Q: What does PBE give for theta-tantalum mononitride [P-6m2, #187]?
A: The bulk modulus is 340 GPa.
Measurements on it find a bulk modulus of 369 GPa (powder, synchrotron XRD in a diamond anvil cell to 41 GPa).

Q: What does PBEsol give for B1 hafnium monocarbide?
A: The bulk modulus is 255 GPa.
Measurements on it find a bulk modulus of 241 GPa (298 K).